Computed values

## tetragonal ZnV2O4 (space group I41/a, #88), neutral missing Zn atom (Va_Zn), zinc chemical potential at its upper limit
r2SCAN+U results
formation energy: 2.9 eV

## delta-strontium metasilicate
r2SCAN results
shear modulus: 36.0 GPa
Young's modulus: 92.9 GPa
Poisson ratio: 0.29
density: 3.84 g/cm³
hydrostatic bulk modulus: 71.2 GPa
universal anisotropy index: 1.2
experiment: SrSiO3 (Pm-3m): bulk modulus = 211 GPa (diamond-anvil cell P-V data); SrSiO3 (hexagonal SrSiO3): density = 3.65 g/cm³ (single crystal)

## monoclinic BaCu4O5 (space group C2/m, #12)
r2SCAN results
largest atomic moment: 0.55 μB
magnetisation: 0.00 T
lead of parallel spins over the best other order: -92 meV per magnetic atom

## U3O8 (space group Ama2)
r2SCAN+U results
net magnetic moment: 0.0 μB/atom

## tetragonal ScTi2TaO8 (space group I-4m2, #119)
PET-OMat-S+D3(BJ) (machine-learned potential) results
lowest optical phonon at the zone centre (negative if imaginary): 105.9 cm⁻¹

## monoclinic Ba2Bi2O5 (space group P21/c, #14), valence-band holes
HSE06 with spin–orbit coupling results
Seebeck coefficient at 300 K (doping 1e+18 per cm³): 578 μV/K
Seebeck coefficient at 300 K (doping 1e+19 per cm³): 382 μV/K
Seebeck coefficient at 300 K (doping 1e+20 per cm³): 204 μV/K
Seebeck coefficient at 300 K (doping 1e+21 per cm³): 83 μV/K

## orthorhombic KAgCr2O7 (space group Pnma, #62)
r2SCAN results
remark: elastically unstable
elastic constant (C11): 46.8 GPa
elastic constant (C12): 28.1 GPa
elastic constant (C13): 15.7 GPa
elastic constant (C22): 76.4 GPa
elastic constant (C23): 17.9 GPa
elastic constant (C33): 39.6 GPa

## hexagonal Cu3Sn (space group P63/mmc, #194)
HSEsol results
density of states within about 0.4 eV of the Fermi level: 0.206 states/eV per atom

## KRhRuCl6 (space group P312)
r2SCAN+rVV10 results
calculated least direct gap: 1.09 eV

## monoclinic Y3Rh2Sn4 (space group C2/m, #12), Sn-119 Mossbauer data
r2SCAN results
mean isomer shift against CaSnO3 or SnO2: 1.82 mm/s

## tetragonal UPt2Si2 (space group I4/mmm, #139)
PET-OMat-S (machine-learned potential) results
remark: doubtful: the cell is unstable against strain in DFT
bulk modulus: 146 GPa

## tetragonal ZrAl2Si (space group I4/mmm, #139)
r2SCAN results
colour CIELAB (L*): 79
colour CIELAB (a*): 0.00
colour CIELAB (b*): -3
colour CIELAB (C*): 3